According to r2SCAN meta-GGA, SrY$_2$S$_3$ in Immm, orthorhombic has an unscreened Drude ħω_p of 5.02 eV, an unscreened plasma energy (minimum over polarisation directions) of 4.39 eV, a lowest plasmon energy of 2.48 eV, a photon-energy span of the clear window above the plasmon of 1.59 eV, a plasmonic FOM (−Re ε/Im ε) at 633 nm of 2.5 and an opaque-surface solar absorptance α$_{sol}$ of 35 %.

At the r2SCAN meta-GGA level, a Pb$_5$SnS$_4$Se$_2$(10$\bar{1}$0) slab in P$\bar{3}$m1, trigonal (d$_{slab}$ = 7.3 Å) shows a surface formation energy of 0.32 J m⁻².

According to r²SCAN+U, Pb$_2$Bi$_2$NiTi$_3$O$_{12}$ in P1, triclinic has a V/N of 13.2 A^3/atom.

In experiments on CuAl2O4 (Fd-3m), the volume is 9.40 Å³/atom (diffraction). At the HSE06 hybrid DFT level, CuAl$_2$O$_4$ spinel shows a V/N of 9.4 A^3/atom.

At the PET-MAD-S 1.6+D3(BJ) (machine-learned potential) level, Cs2K3NaH4F2 in C2 shows a V/N of 22.6 A^3/atom.

At the r²SCAN+rVV10 level, pyrophyllite dehydroxylate (Al$_2$Si$_4$O$_{11}$) shows a d$_{NN}$(Si–O) of 1.61 Å and a d$_{NN}$(Al–O) of 1.67 Å.

At the r²SCAN+rVV10 level, ZrTeSe in P63mc shows a V/N of 29.0 A^3/atom.

According to r2SCAN meta-GGA, Mg$_2$PuIrO$_8$ in Cmmm, orthorhombic has a splitting between the top valence band and the next same-spin band of 0.30 eV.

At the r2SCAN meta-GGA level, Ti$_2$WCo in P4/mmm, tetragonal shows a colour parameter L* of 79, a color coordinate a* of 0.00, a b* coordinate in CIELAB colour space of 1 and a C* value in CIELAB color space of 1.

At the r²SCAN and r²SCAN+rVV10 level, Cs$_3$ZnCl$_5$ in I4/mcm, tetragonal shows a static ε$_r$ of 5.7.

At the r2SCAN meta-GGA level, Ba$_3$CdNb$_2$O$_9$ in P$\bar{3}$m1, trigonal shows a ΔE$_f$ of -2.98 eV atom⁻¹.

According to r2SCAN meta-GGA, Mg$_2$Pd$_3$O$_8$ in C2/m, monoclinic has a hull distance of 32 meV atom⁻¹, a cohesive energy per atom of 4.21 eV atom⁻¹ and a density of 5.60 g/cm³.

At the r2SCAN meta-GGA level, a-ZrIrCuTa (atomic ratio Zr:Ir:Cu:Ta = 36:26:21:17) (remark: a learned potential made the glass; this method failed its lab check) shows a total thermal conductivity κ at room temperature of 4.68 W/m·K, a κ$_e$ at room temperature of 4.19 W/m·K and a lattice component of the thermal conductivity at room temperature of 0.48 W/m·K.

According to OFR2, Mo2Fe3Si in P63/mmc has a maximum atomic magnetic moment μ$_{max}$ of 1.68 Bohr magnetons, a magnetization of 0.83 T, an absolute value of the spin polarization at E$_F$ of 46 % and an energy advantage of parallel spin alignment over the best alternative arrangement of 17 meV per magnetic atom.

According to r²SCAN+U, MnAs$_4$O$_7$ in P1, triclinic has a maximum atomic magnetic moment μ$_{max}$ of 4.07 Bohr magnetons, a magnetization of 0.00 T and an energy advantage of parallel spin alignment over the best alternative arrangement of -50 meV per magnetic atom.

According to r2SCAN meta-GGA, Na5BrCl4 in R-3m has an ab-plane hole mass of 1.6 mₑ.

According to r2SCAN meta-GGA, Cs$_3$Zn$_2$PaO$_6$ in P$\bar{3}$m1, trigonal has a Bader partial charge averaged over Cs sites of 0.83 e, a Bader partial charge averaged over Zn sites of 1.18 e, a Bader partial charge averaged over Pa sites of 2.95 e and a Bader partial charge averaged over O sites of -1.30 e.

At the r2SCAN meta-GGA level, NdPtIn in P-62m shows a principal component of the electric field gradient at the indium site of -0.82 ×10²¹ V/m², an EFG asymmetry parameter η at the In site of 0.47, a magnitude of e²qQ/h at the In site of 15.2 MHz and a highest NQR transition frequency for In of 2.49 MHz.

According to r²SCAN+rVV10, TlInSe$_2$ in I$\bar{4}$2d, tetragonal has a magnetization M of 0.00 μB/atom.

At the HISS level, Cd$_4$SSe$_2$Te in I$\bar{4}$2m, tetragonal (lattice fixed to that of Hg$_4$SSe$_2$Te) shows a calculated VBM–CBM gap of 1.83 eV.

According to r2SCAN meta-GGA, BaLa$_2$ZnS$_5$ in I4/mcm, tetragonal (at T = 300 K) has a κ$_{lat}$ of 1.4 W/m·K, an isotopically pure lattice thermal conductivity of 1.4 W/m·K, a lattice thermal conductivity at a crystallite size of 100 nm of 1.1 W/m·K, a lattice thermal diffusivity of 0.87 mm²/s, a C$_V$/V of 1.59 MJ/(m³ K) and a heat-capacity-weighted phonon–phonon linewidth in per cent of frequency of 3.4.

At the r2SCAN meta-GGA level, Na$_2$BiSbO$_4$ in C2, monoclinic shows an electron mass in a direction 8° away from the perpendicular to the b–c plane of 0.27 mₑ, an electron effective mass along b of 0.45 mₑ and a conduction-band effective mass at 8° from the c axis of 0.76 mₑ.

At the r2SCAN meta-GGA level, LaPdSbH in P3m1, trigonal shows a DOS at E$_F$ of 0.21 per eV per atom.

At the r²SCAN with spin–orbit coupling level, Co$_2$Ni$_5$Rh$_4$ in C2/m, monoclinic shows a spin magnetization of 1.03 T.